{"formula": "aragonite-type BaCO3(1 0 1) slab", "case": "terminated by 2 O, with BaC beneath, from the bulk band edges", "xc": "r²SCAN", "surface ionization energy [eV]": 5.3}
{"formula": "hexagonal AlZnLa3S7", "sg": "P63", "case": "mobile holes (h⁺)", "xc": "r2SCAN with spin–orbit coupling", "absolute Seebeck coefficient S(T = 900 K) at doping level N = 1e+18 cm⁻³ [μV K⁻¹]": 715, "absolute Seebeck coefficient S(T = 900 K) at doping level N = 1e+19 cm⁻³ [μV K⁻¹]": 517, "absolute Seebeck coefficient S(T = 900 K) at doping level N = 1e+20 cm⁻³ [μV K⁻¹]": 321, "absolute Seebeck coefficient S(T = 900 K) at doping level N = 1e+21 cm⁻³ [μV K⁻¹]": 137}
{"formula": "3R-InAgO2", "xc": "r²SCAN", "volume per atom [Å³/atom]": 15, "experimental value": "volume 14.63 Å³/atom (diffraction)"}
{"formula": "tetragonal V4S9Br4", "sg": "P4/nmm", "xc": "HSE06", "theoretical bandgap in the monolayer limit [eV]": 1.66}
{"formula": "LaCF", "sg": "C2/m", "xc": "r²SCAN", "intraband plasma frequency [eV]": 3.78, "root mean square (RMS) electron velocity on the Fermi surface [×10⁵ m/s]": 5.96, "ρ·λ [×10⁻¹⁶ Ω m²]": 22.1, "minimum unscreened plasma frequency [eV]": 0.80, "max. plasma freq. [eV]": 5.58, "figure of merit ρλ along the optimal transport axis [×10⁻¹⁶ Ω m²]": 10.7}
{"formula": "monoclinic TlWOBr4", "sg": "C2/m", "case": "neutral Br vacancy defect (site 2 of 2), 28-atom cell, chemical potentials of the pure elements", "xc": "HSE06", "remark": "doubtful: it includes the strain energy of another functional's geometry", "defect formation energy [eV]": 1.9}
{"formula": "HfZrNbAu", "sg": "P4mm", "xc": "r²SCAN", "real part of the relative permittivity at 633 nm": -5.2, "imaginary part of the dielectric function at 633 nm": 19}
{"formula": "hexagonal SnPdTi", "sg": "P63/mmc", "xc": "r²SCAN", "magnitude of the Pd quadrupole coupling constant [MHz]": 30.0, "maximum palladium nuclear quadrupole resonance (NQR) frequency [MHz]": 9.01, "principal component of the electric field gradient at the tin site [×10²¹ V/m²]": 16.4, "Sn quadrupolar asymmetry parameter ηQ": 0.02}
{"formula": "CrSn3Se6", "sg": "R3", "case": "(0001) surface, ending in Sn over 3 Se", "xc": "r2SCAN+rVV10", "surface energy γ̄ (mean of top and bottom surfaces) [J/m²]": 0.26, "average isotropic surface stress (positive = tensile) [N/m]": 1.3}
{"formula": "tetragonal Sr2TeF2", "sg": "I4/mmm", "xc": "r²SCAN", "static k value": 11}
{"formula": "orthorhombic LaCrO3(001) grown on orthorhombic CdP2(100)", "xc": "r2SCAN+rVV10", "work of separation [J/m²]": 1.02, "smallest cross-interface atomic separation [Å]": 2.21, "dipole potential step across the interface [eV]": -0.209}
{"formula": "tetragonal TiCaO3", "xc": "r²SCAN", "Δa/a0 in percent at a ΔV/V0 of 1%": 0.38, "Δc/c (%) per 1% ΔV/V": 0.23}
{"formula": "orthorhombic CuGd2TlS4", "sg": "Cmcm", "xc": "r²SCAN", "a-axis hole mass mh,a [m_e]": 0.71, "hole effective mass along b [m_e]": 0.96, "m*h,∥c [m_e]": 2.9}
{"formula": "monoclinic Ga2Cu2Se3S", "sg": "C2", "xc": "Boltzmann equation in r2SCAN", "r2SCAN BTE coherent share of κ_lat at room temperature [%]": 1.42, "ratio of maximum to minimum directional lattice thermal conductivity at room temperature from the Boltzmann transport equation with the r2SCAN functional": 1.11, "lattice thermal conductivity along the least conductive direction at room temperature (BTE, r2SCAN) [W/m·K]": 6.71, "r2SCAN Boltzmann-equation mean phonon linewidth relative to frequency at room temperature [%]": 2.14, "orientation-averaged phonon thermal conductivity at room temperature from r²SCAN Boltzmann transport calculations [W/m·K]": 7.00}
{"formula": "Y3Au3Al8", "sg": "C2/m", "xc": "r²SCAN", "interband contribution to ε2 at 3 eV": 17, "interband contribution to ε2 at 5 eV": 6.8}
{"formula": "Au2InGaTe4", "sg": "I-4", "xc": "r²SCAN", "volume per atom [Å³/atom]": 34}